(C6H10N2)(ClO4)2 in P-1, #2 by DFT-HSE06 -> computed direct band gap 5.72 eV, computed E_g (with SOC) 5.72 eV
C15H16N2O5S in P-1, #2 by DFT-HSE06 -> computed direct band gap 4.34 eV, computed E_g (with SOC) 4.33 eV
Zn3Si2As6H4 in I212121 by r²SCANh -> computed direct band gap 2.36 eV, computed E_g (with SOC) 2.19 eV, mass per unit volume 4.21 g/cc, formation energy with respect to competing phases 52 meV atom⁻¹
K4CdAsP in R3m, #160 by r²SCAN+rVV10 -> computed direct band gap 1.13 eV
potassium lithium gallium antimonide K2LiGaSb2 in Ibam, #72 by DFT-HSE06 -> computed direct band gap 0.96 eV, computed E_g (with SOC) 0.77 eV, computed lowest direct bandgap including spin-orbit interaction 0.79 eV
C24H18Cl2N2PdS2 in P-1, #2 by DFT-HSE06 -> computed direct band gap 2.01 eV, computed E_g (with SOC) 1.98 eV
lead zirconium oxide Pb2ZrO6 in Cmmm, #65 by DFT-HSE06 -> computed direct band gap 1.16 eV, mass per unit volume 8.25 g/cc
InGa5N6 in Pmn21 by DFT-HSE06 -> computed direct band gap 2.62 eV, mass per unit volume 6.33 g/cc, formation energy with respect to competing phases 29 meV atom⁻¹
KSbSe2 in P-1, #2, on the r2SCAN+rVV10 structure by CAM-B3LYP -> computed direct band gap 4.60 eV
CaGa2As2O7 in R32, #155 by DFT-HSE06 -> computed direct band gap 5.44 eV, computed E_g (with SOC) 5.28 eV
calcium lead chloride CaPb2Cl6 in P42/mnm, #136 by r²SCAN+rVV10 -> computed direct band gap 4.09 eV, computed E_g (with SOC) 3.25 eV
zinc-blende beryllium selenide by DFT-HSE06 -> computed direct band gap 5.44 eV, computed E_g (with SOC) 3.32 eV [experiment: smallest direct gap 5.5 eV (zincblende, direct gap at zone centre), band gap 4.2 eV]
cesium osmium oxide Cs2OsO3 in P63/mmc, #194 by DFT-HSE06 -> computed direct band gap 3.20 eV
potassium tin antimonide KSnSb in P63mc, #186 by DFT-HSE06 -> computed direct band gap 0.79 eV, mass per unit volume 4.20 g/cc, formation energy with respect to competing phases -37 meV atom⁻¹
americium molybdenum nitride Am2MoN4 in Fddd, #70 by DFT-HSE06 -> computed direct band gap 1.22 eV
MoO2ICl in Cc, #9 by DFT-HSE06 -> computed direct band gap 1.22 eV, computed E_g (with SOC) 1.03 eV, computed lowest direct bandgap including spin-orbit interaction 1.03 eV
thallium copper aluminum telluride TlCu2AlTe4 in I-42m, #121 by DFT-HSE06 -> computed direct band gap 0.49 eV, computed E_g (with SOC) 0.20 eV, computed lowest direct bandgap including spin-orbit interaction 0.26 eV
B4 zinc oxide by optB86b-vdW -> computed direct band gap 0.78 eV [experiment: band gap 3.37 eV (powder, 10 K, photoluminescence)]
lanthanum magnesium titanate (La2MgTiO6) in R-3, #148 by DFT-HSE06 -> computed direct band gap 5.02 eV, computed E_g (with SOC) 4.96 eV
K2PbMnCl6 in C2/m by DFT-HSE06 -> computed direct band gap 4.51 eV, computed E_g (with SOC) 3.84 eV
rubidium copper vanadium sulfide Rb2CuVS4 in Fddd, #70, on the r2SCAN+rVV10 structure by r²SCAN0 -> computed direct band gap 3.47 eV
smithsonite (zinc carbonate) by HSEsol -> computed direct band gap 6.84 eV, mass per unit volume 4.56 g/cc, formation energy with respect to competing phases -150 meV atom⁻¹ [experiment: density 4.4 g/cm³ (298 K)]
ThOTe in P4/nmm by DFT-HSE06 (remark: it relaxed far from the starting structure) -> computed direct band gap 1.37 eV [experiment: optical gap 1.45 eV (at an unstated temperature, by optical absorption, on a single crystal)]
potassium sodium zinc arsenide KNaZn2As2 in P-3m1, #164 by DFT-HSE06 -> computed direct band gap 1.30 eV
C16H22O10Pb2 in P-1, #2 by r²SCAN+rVV10 -> computed direct band gap 3.70 eV, computed E_g (with SOC) 3.34 eV
cesium lithium manganese sulfide Cs2LiMnS4 in Fddd, #70 by DFT-HSE06 -> computed direct band gap 1.91 eV
Cs2CaGeI6 in P4/mmm, #123 by DFT-HSE06 -> computed direct band gap 1.61 eV, computed E_g (with SOC) 1.37 eV, computed lowest direct bandgap including spin-orbit interaction 1.40 eV
calcium yttrium vanadium oxide CaY2VO6 in P1, #1 by DFT-HSE06 -> computed direct band gap 3.07 eV
orthorhombic perovskite cesium calcium iodide by DFT-HSE06 -> computed direct band gap 5.14 eV, computed E_g (with SOC) 4.81 eV, computed lowest direct bandgap including spin-orbit interaction 4.81 eV
lithium neptunium bromide Li2NpBr6 in P-31c, #163 by DFT-HSE06 -> computed direct band gap 3.21 eV
LaP5O14 in Pmna by DFT-HSE06 -> computed direct band gap 7.54 eV, computed E_g (with SOC) 7.45 eV
C16H12O10 in P-1, #2 by DFT-HSE06 -> computed direct band gap 3.68 eV, computed E_g (with SOC) 3.66 eV